{"formula": "EuHg3 (Ni3Sn type, P63/mmc, 8 atoms per cell)", "source": "measured", "conventional cell volume [Å³]": 202.8}
{"formula": "NaAuI4O12 (P21/c, Z = 2, 293 K, diffraction)", "source": "measured", "conventional cell volume [Å³]": 544.5}
{"formula": "H5C6I (Pbcn, 96 atoms per cell, 213 K, diffraction)", "source": "measured", "conventional cell volume [Å³]": 1302}
{"formula": "TiPd (Pm-3m, 2 atoms per cell, diffraction)", "source": "measured", "conventional cell volume [Å³]": 32.16}
{"formula": "KAuC2N2 (R-3, hexagonal axes, Z = 9, diffraction)", "source": "measured", "conventional cell volume [Å³]": 1210}
{"formula": "CsF (cF8, Fm-3m, Z = 4)", "source": "measured", "conventional cell volume [Å³]": 217.1}
{"formula": "AgC3N4H2 (Pna21, Z = 8, 298 K, diffraction)", "source": "measured", "conventional cell volume [Å³]": 924.6}
{"formula": "SrRu4As12 (Im-3, Z = 2, polycrystal, powder X-ray diffraction)", "source": "measured", "conventional cell volume [Å³]": 618.7}
{"formula": "GdFeO3 (Pnma, 20 atoms per cell, powder XRD)", "source": "measured", "conventional cell volume [Å³]": 230}
{"formula": "BaVAs2O8 (P21/c, Z = 4, diffraction)", "source": "measured", "conventional cell volume [Å³]": 671.4}
{"formula": "BaSbAu (P63/mmc, Z = 2, synchrotron powder X-ray diffraction)", "source": "measured", "conventional cell volume [Å³]": 182.2}
{"formula": "SiC (R3m, hexagonal axes, Z = 27, diffraction)", "source": "measured", "conventional cell volume [Å³]": 558.3}
{"formula": "CeAlPd (P-62m, Z = 3, 300 K, X-ray powder diffraction)", "source": "measured", "conventional cell volume [Å³]": 190.8}
{"formula": "Sr2CrTaO6 (I4/m, Z = 2, 295 K, neutron powder diffraction)", "source": "measured", "conventional cell volume [Å³]": 245}
{"formula": "Ca3AsCl3 (Pm-3m, 7 atoms per cell)", "source": "measured", "conventional cell volume [Å³]": 191.1}
{"formula": "Ta2N (Mo2C type, pseudohexagonal, P-3m1, 3 atoms per cell)", "source": "measured", "conventional cell volume [Å³]": 39.57}
{"formula": "InSb (F-43m, Z = 4, diffraction)", "source": "measured", "conventional cell volume [Å³]": 271.9}
{"formula": "Al4SiC4 (8H, P63mc, Z = 2, X-ray diffraction)", "source": "measured", "conventional cell volume [Å³]": 201.6}
{"formula": "Rb (bcc, Im-3m, 2 atoms per cell, 292 K)", "source": "measured", "conventional cell volume [Å³]": 186.1}
{"formula": "SbCN6H3 (P-1, 22 atoms per cell, 173 K, diffraction)", "source": "measured", "conventional cell volume [Å³]": 289.8}
{"formula": "C9H6O7Y (P-1, 46 atoms per cell, 293 K, diffraction)", "source": "measured", "conventional cell volume [Å³]": 502.9}
{"formula": "Li2Pd (P6/mmm, Z = 1, diffraction)", "source": "measured", "conventional cell volume [Å³]": 42.05}
{"formula": "Mo3C2 (η (hexagonal), P63/mmc, Z = 2, annealed at 2000 C, 40 at.% total C, X-ray diffraction)", "source": "measured", "conventional cell volume [Å³]": 113.4}
{"formula": "Na (bcc, Im-3m, 2 atoms per cell, near the 23 K martensitic transition)", "source": "measured", "conventional cell volume [Å³]": 75.69}
{"formula": "YSi (Cmcm, 8 atoms per cell)", "source": "measured", "conventional cell volume [Å³]": 171.2}
{"formula": "Er2Pt2O7 (cubic pyrochlore, Fd-3m, Z = 8, powder, 300 K, X-ray diffraction)", "source": "measured", "conventional cell volume [Å³]": 1040}
{"formula": "BiFeO3 (R3c, hexagonal axes, Z = 6, ceramic, phase in multiphase sample milled 5 h and sintered at 850 °C, XRD Rietveld refinement)", "source": "measured", "conventional cell volume [Å³]": 374.4}
{"formula": "YCuO2 (R-3m, hexagonal axes, 12 atoms per cell, powder)", "source": "measured", "conventional cell volume [Å³]": 184.9}
{"formula": "Ti5Al2C3 (R-3m, hexagonal axes, 30 atoms per cell, powder, X-ray diffraction)", "source": "measured", "conventional cell volume [Å³]": 392.1}
{"formula": "PbO2 (Pbcn, 12 atoms per cell, diffraction)", "source": "measured", "conventional cell volume [Å³]": 161.8}
{"formula": "SiI3 (R-3, hexagonal axes, 24 atoms per cell, 173 K, diffraction)", "source": "measured", "conventional cell volume [Å³]": 981.7}
{"formula": "V5Si3 (tetragonal, I4/mcm, Z = 4)", "source": "measured", "conventional cell volume [Å³]": 423}